Simulation summary

## tetragonal SrSb4O6Br2 in I4/mmm, +1.5% biaxial strain parallel to (001), zero out-of-plane strain
r2SCAN+D3(BJ)-ATM results
calculated Eg: 0.18 eV

## monoclinic Be2RbF5 in C2, [001], [010] shear strain component = +2.25%
HSE results
calculated Eg: 9.31 eV

## Y4AuBiSe2 in P2/m
r2SCAN+rVV10 results
calculated Eg: 0.00 eV

## tetragonal AlRbF4 in P4/mmm
HSE results
calculated Eg: 9.41 eV

## Nb2NiSe2S4 in C2/m
r2SCAN+rVV10 results
calculated Eg: 0.00 eV

## monoclinic Ca3Li4Si2N6 in C2/m
HSE results
calculated Eg: 3.52 eV

## monoclinic TiAg2NaF7 in Cm
GW (G0W0@r2SCAN) results
calculated Eg: 4.65 eV

## tetragonal MnZnMg2O4 in I-42m
HSE results
calculated Eg: 2.67 eV

## cubic Li2O in Fm-3m, (110) in-plane biaxial strain of +2.4%
r²SCAN results
calculated Eg: 5.61 eV
experiment: unstrained Li2O (Fm-3m): band gap 8.0 eV (single crystal)

## OsSbTe in P21/c
HSE results
calculated Eg: 1.45 eV

## tetragonal VNbC2 in P4/mmm, 1/1 superlattice
HISS results
calculated Eg: 0.00 eV

## orthorhombic Zr3O3N2 in Cmc21
GW (G0W0@r2SCAN) results
calculated Eg: 4.37 eV

## orthorhombic Rh3Ca2 in Immm
HSE12s results
calculated Eg: 0.00 eV

## orthorhombic AlZnRbAs2 in Cmme
HSE results
calculated Eg: 1.58 eV

## rhombohedral Ga4CdAs4Te in R3m
optB88-vdW results
calculated Eg: 0.00 eV

## Rh2PdPt3 in P4/mmm
HSE results
calculated Eg: 0.00 eV

## trigonal Zn7PbO8 in P3m1, (0001) in-plane biaxial strain of +1.5%
r²SCAN results
calculated Eg: 1.52 eV

## tetragonal Sn2CdMgSb4 in I-4
HISS results
calculated Eg: 0.96 eV

## Al4YMg, film, in (100) orientation,, ~9 Å thick ({11-20} of the parent hexagonal lattice)
GGA-PBEsol results
calculated Eg: 0.00 eV

## monoclinic WBaN3 in P21/c
HSE results
calculated Eg: 2.29 eV

## cubic Cu2MgY in Fm-3m
r²SCAN results
calculated Eg: 0.00 eV

## ScCdNi4 in F-43m
optB88-vdW results
calculated Eg: 0.00 eV

## tetragonal NpP2S6 in P42/m
HSE results
calculated Eg: 1.81 eV

## rock-salt InAs, under 1 GPa
HSE results
calculated Eg: 0.00 eV
experiment: InAs (sphalerite, F-43m) at ambient pressure: band gap 0.36 eV (at Γ)

## tetragonal SnCaSi4O10 in P4/ncc
HSE results
calculated Eg: 4.67 eV

## Sr16Cu8O23 in P-1
r2SCAN+U results
calculated Eg: 1.41 eV

## cubic AlInScY in F-43m
r²SCAN results
calculated Eg: 0.00 eV

## CrCl3 in Pm-3m
LAK results
remark: not the ground state
calculated Eg: 0.28 eV
experiment: CrCl3 (monoclinic layered, C2/m): optical gap 3.1 eV (optical transmission)

## orthorhombic Pd2HoSi in Pnma
r²SCAN results
remark: 4f levels left out
calculated Eg: 0.00 eV

## tetragonal ordered MgTe0.5Se0.5 in P4/mmm
r²SCAN results
calculated Eg: 1.31 eV

## Ra2GdTaO6 in Fm-3m
HSE results
calculated Eg: 4.95 eV

## orthorhombic SF7B in Pnma
HSE results
calculated Eg: 7.58 eV